DFT results

YTiNbIr2 intermetallic in I-4m2, #119 by PBEsol → lowest optical phonon frequency at Γ (imaginary shown as negative) 103.8 cm⁻¹
ScBrI2 in C2/m, #12, at p = 6 GPa by HSE06+D3 → lowest optical phonon frequency at Γ (imaginary shown as negative) 45.40 cm⁻¹
Ba2ZnO2I2 in C2/m by PBEsol → lowest optical phonon frequency at Γ (imaginary shown as negative) 51.43 cm⁻¹, ⟨ε∞⟩ 4.470, average lattice thermal conductivity at 300 K 1.358 W/(m K), κl,avg (300 K, no isotope scattering) 1.362 W/(m K), long-wavelength refractive index n∞ averaged over polarisation directions 2.114
AgPbP in R3m by SOGGA → lowest optical phonon frequency at Γ (imaginary shown as negative) 41.74 cm⁻¹
27R-SiC in R3m, -1.6% biaxial strain in the (0001) plane by PBEsol → lowest optical phonon frequency at Γ (imaginary shown as negative) 98.02 cm⁻¹, ⟨ε∞⟩ 7.136, long-wavelength refractive index n∞ averaged over polarisation directions 2.671, optical birefringence (extraordinary minus ordinary) 0.080 [measured: unstrained SiC (6-layer polytype, P63mc): size of the birefringence = 0.043 (at 589 nm, Thibault's sodium-light value); unstrained SiC (wurtzite, P63mc): refractive index = 2.648 (at 589.5 nm); unstrained SiC (zincblende, F-43m): electronic permittivity = 6.48]
hcp Al in P63/mmc, #194 by EAM (force field) → lowest optical phonon frequency at Γ (imaginary shown as negative) 122.9 cm⁻¹
Mg3Hg2Te5 (magnesium mercury telluride) in R3m, #160 by r2SCAN → lowest optical phonon frequency at Γ (imaginary shown as negative) 16.69 cm⁻¹
YGa3N4 (yttrium gallium nitride) in Pmm2, #25, lattice parameters set to InGa3N4 values by HSE06 → lowest optical phonon frequency at Γ (imaginary shown as negative) 104.6 cm⁻¹
cubic BN, +1.5% [110]/[001] shear strain by PBEsol → lowest optical phonon frequency at Γ (imaginary shown as negative) 1027 cm⁻¹
MgPt2Sn intermetallic in I4/mmm, #139 by MACE-MPA-0 (machine-learned potential) (remark: doubtful: it relaxed to a cell whose proportions differ from the given one's by over 8%) → lowest optical phonon frequency at Γ (imaginary shown as negative) 53.13 cm⁻¹
MgY3N in Pm-3m by HSE06 → lowest optical phonon frequency at Γ (imaginary shown as negative) 115.0 cm⁻¹
PtCl3I in C2/m, #12, under biaxial strain of +2.4% in the (001) plane by PET-MAD-S 1.6+D3(BJ) (machine-learned potential) → lowest optical phonon frequency at Γ (imaginary shown as negative) 55.61 cm⁻¹